First-principles data

ZnGeTeO6 (P42nm) / HSE06 / theoretical lowest direct bandgap: 2.65 eV
Fr2KHoCl6 (Fm-3m, cubic) / HSE06 (remark: 4f levels left out) / theoretical lowest direct bandgap: 6.41 eV / theoretical band gap with SOC: 6.38 eV / theoretical direct band gap with SOC: 6.38 eV
EuNp(PO4)2 (P-1, triclinic) / HSE06 / theoretical lowest direct bandgap: 0.17 eV
Ca9Hg11O20 (P-1) / r²SCAN0 / theoretical lowest direct bandgap: 4.90 eV / calculated density: 5.54 g/cc
AuRhS2 (P2/c, monoclinic) / HSE06 / theoretical lowest direct bandgap: 1.02 eV / theoretical band gap with SOC: 0.95 eV / theoretical direct band gap with SOC: 0.95 eV
RbPbVS4 (P21/m, monoclinic) / HSE06 / theoretical lowest direct bandgap: 2.50 eV / theoretical band gap with SOC: 2.36 eV / theoretical direct band gap with SOC: 2.42 eV
C22H28I2N4Ni (P-1) / HSE06 / theoretical lowest direct bandgap: 4.01 eV / theoretical band gap with SOC: 3.80 eV / theoretical direct band gap with SOC: 3.84 eV
corundum-type Co4Nb2O9 / r²SCAN+U / theoretical lowest direct bandgap: 2.58 eV
K5UBr8 (I-4, tetragonal) / r²SCAN+U / theoretical lowest direct bandgap: 2.45 eV / theoretical band gap with SOC: 2.35 eV
chalcopyrite copper gallium sulfide (I-42d, tetragonal), r2SCAN-optimized structure / HSE06 with spin-orbit coupling / theoretical lowest direct bandgap: 2.14 eV; vs measured: band gap 2.5 eV (10 K, free-exciton photoluminescence)
CuInI3Br (P1) / HSE06 / theoretical lowest direct bandgap: 2.45 eV / theoretical band gap with SOC: 2.25 eV / theoretical direct band gap with SOC: 2.25 eV
CaGaO(BO3) (Ccc2, orthorhombic) / HSE06 / theoretical lowest direct bandgap: 5.93 eV
Pb3ZrO5 (Pca21) / r²SCAN+rVV10 / theoretical lowest direct bandgap: 1.47 eV
CuRhSiS4 (Imma, orthorhombic) / r2SCAN / theoretical lowest direct bandgap: 1.23 eV
Al2(CN2)3 (R-3c) / HSE06 / theoretical lowest direct bandgap: 4.21 eV
Tl2Pb2Se3 (C2/m) / HSE06 / theoretical lowest direct bandgap: 1.20 eV / theoretical band gap with SOC: 0.46 eV / theoretical direct band gap with SOC: 0.77 eV